Simulation summary

At the r²SCAN+rVV10 level, Ca₂Ga₂O₅ (010) (Ima2) deposited on Nb₂O₅ (100) (C2/c) shows a work of separation of 1.63 J/m^2, a minimum interfacial distance of 1.90 Å and a dipole-induced potential shift at the interface of -1.04 eV.
At the r2SCAN meta-GGA level, Ti₂ON (R-3m, No. 166) shows a ρ_calc of 5.39 g/cm^3, a decomposition energy (negative if stable) of 39 meV atom⁻¹, an atomization energy per atom of 6.58 eV per atom and a density of states at the Fermi energy of 0.41 per eV per atom.
At the r2SCAN meta-GGA level, FeRuIr4 (Cmc21) shows an electric field gradient Vzz at Fe of -1.88 ×10²¹ V/m², an electric field gradient Vzz at Ru of -1.58 ×10²¹ V/m² and an abs(CQ) for Ru of 17.6 MHz.
According to PBE0, α-Fe2O3 (R-3c) has an elastic constant C33 of 329 GPa, an elastic constant C44 of 88.3 GPa and an elastic constant C66 of 97.4 GPa. When it is measured, the C33 is 299.2 GPa (single crystal, 298 K, ultrasonic), the C44 is 85.3 GPa and the C66 is 93.5 GPa (hematite, single crystal).
At the r²SCAN + SOC level, holes in ZnBeS₂ (Pna2₁, No. 33) shows a thermoelectric power at room temperature and a carrier density of 1e+18 cm⁻³ of 543 uV/K, a thermoelectric power at room temperature and a carrier density of 1e+19 cm⁻³ of 349 uV/K, a thermoelectric power at room temperature and a carrier density of 1e+20 cm⁻³ of 174 uV/K and a thermoelectric power at room temperature and a carrier density of 1e+21 cm⁻³ of 62 uV/K.
At the r2SCAN meta-GGA level, La₃NiPd₂ (P2₁/m, No. 11) shows a CIE L* of 78, a CIELAB red-green coordinate a* of 2, a b* (CIELAB color) of 6 and a C* (CIELAB color) of 6.
According to r2SCAN meta-GGA, Mg₄InBi (P4/mmm, No. 123) has a B0 of 40 GPa.
According to HISS, neutral antisite Ga on the Sc sublattice (next to 4 Ga, 1 Pd and 3 Rh) in Sc₄RhPdGa₂ (R-3m, No. 166) (32 atoms per supercell) has an electronic DOS in a window of about ±0.4 eV centered on the Fermi energy of 0.435 states/eV per atom.
At the r2SCAN meta-GGA level, Dy₂O₂(SO₄) (dysprosium oxysulfate) (C2/c, No. 15) (temperature: 600 K) shows a lattice thermal conductivity κL of an individual 100 nm crystallite along the a axis of 1.3 W/m-K, a lattice thermal conductivity κL of an individual 100 nm crystallite along the b axis of 2.6 W/m-K and a lattice thermal conductivity κL of an individual 100 nm crystallite along the c axis of 2.4 W/m-K.
According to r2SCAN meta-GGA, Mg₄SSeTe₂ (R3m, No. 160) has an average volume per atom of 29 Å³ per atom.
According to r2SCAN meta-GGA, LaPdPb (P-62m) has an absorption cross section per unit volume of a small sphere in water from 400 to 700 nm of 15 μm²/μm³ and an absorption cross section per unit volume of a small sphere in water from 700 to 1350 nm of 4.0 μm²/μm³.
According to r²SCAN+rVV10, NaPb₂InCl₈ (P2/m, No. 10) has an average QTAIM atomic volume of Na of 9.6 Å^3, an average QTAIM atomic volume of Pb of 24.2 Å^3, an average QTAIM atomic volume of In of 13.7 Å^3 and an average QTAIM atomic volume of Cl of 33.0 Å^3.
At the r2SCAN meta-GGA level, KIrZnH₆ (P312, No. 149) shows an average volume per atom of 12 Å³ per atom.
According to r2SCAN meta-GGA, K₂Zn₃(SeO₃)₄ (C2/c, No. 15) has an energy above the convex hull of 0.0 meV atom⁻¹, an atomization energy per atom of 3.73 eV per atom and a ρ_calc of 3.83 g/cm^3. In the lab, it shows a density of 3.89 g/cm³ (calculated from X-ray cell).
According to r²SCAN shifted to the HSE06 gap, AgCuS (copper silver sulfide) (Pnma, No. 62) has a long-wavelength refractive index of 3.07, a high-frequency relative permittivity of 9.45, a refractive index at 589 nm of 3.35, a static electronic birefringence of 0.326, a birefringence at 589 nm of 0.443 and a photon energy at which the direct absorption coefficient reaches 1 μm⁻¹ of 1.36 eV.
At the r²SCAN+rVV10 level, NdTeO3Br (P4/nmm) shows a ρ_calc of 6.66 g/cm^3.
At the r2SCAN meta-GGA level, V₃Mn₄Fe (P4/mmm, No. 123) shows an unscreened free-carrier plasma energy ħω_p of 3.47 eV, a lowest principal unscreened plasma frequency of 2.77 eV, a lowest volume plasmon energy Ep of 9.47 eV, an αs (opaque sample) of 45 %, a luminous transmittance of a 10 nm thick film of 24 % and a hyperbolic bandwidth of 0.00 eV.
At the r2SCAN meta-GGA level, Ta incorporated on the Cu sublattice in tetragonal copper cadmium germanium selenide (1-in-8 replacement) shows a calculated HOMO-LUMO gap of 0.000 eV.
According to r²SCAN with HSE06 band edges, Li on InAlAs2(110) (remark: this method failed a lab check: a barrier's change between two contacts on one III–V crystal; this method failed a lab check: a barrier's change between two nitrides or other such compounds on Si or Ge) has an n-type Schottky barrier height of -0.16 eV and a p-type Schottky barrier height of 1.52 eV.
At the r2SCAN meta-GGA level, WFeSi (F-43m, No. 216) shows a tungsten 5d occupation number per atom of 4.9, a mean energy of the filled tungsten 5d states measured from the valence band edge of -2.65 eV, an iron 3d occupation number per atom of 7.0, a mean energy of the filled iron 3d states measured from the valence band edge of -1.92 eV, a silicon 3p occupation number per atom of 3.0 and a mean energy of the filled silicon 3p states measured from the valence band edge of -3.50 eV.
At the r²SCAN with HSE06 band edges level, a native As interstitial in CuPt-ordered Ga₂AsP (optimal growth conditions for forming the defect) shows a formation energy in the +1 charge state with the Fermi level at the valence band maximum of 3.02 eV, a formation energy in the 0 charge state with the Fermi level at the valence band maximum of 3.86 eV and a formation energy in the -1 charge state with the Fermi level at the valence band maximum of 4.88 eV.
According to r²SCAN+rVV10, C₁₇H₁₅ClCuN₂O₂ (P-1, No. 2) has a carbon 2p occupation number per atom of 2.6, a mean energy of the filled carbon 2p states measured from the valence band edge of -5.56 eV, an oxygen 2p occupation number per atom of 4.7, a mean energy of the filled oxygen 2p states measured from the valence band edge of -4.56 eV, a chlorine 3p occupation number per atom of 5.7 and a mean energy of the filled chlorine 3p states measured from the valence band edge of -1.30 eV.
At the r2SCAN meta-GGA level, the 193Ir Mössbauer spectrum of Rh2IrPt (Pmmm) shows an Ir Mössbauer shift δ (w.r.t. Ir metal) of 0.42 mm/s.
At the r2SCAN meta-GGA level, Sb incorporated on the Sn sublattice in YIn₂SnSe₄ (P2/m, No. 10) (1-in-4 replacement) shows a substitution energy E_sub of 0.4 eV.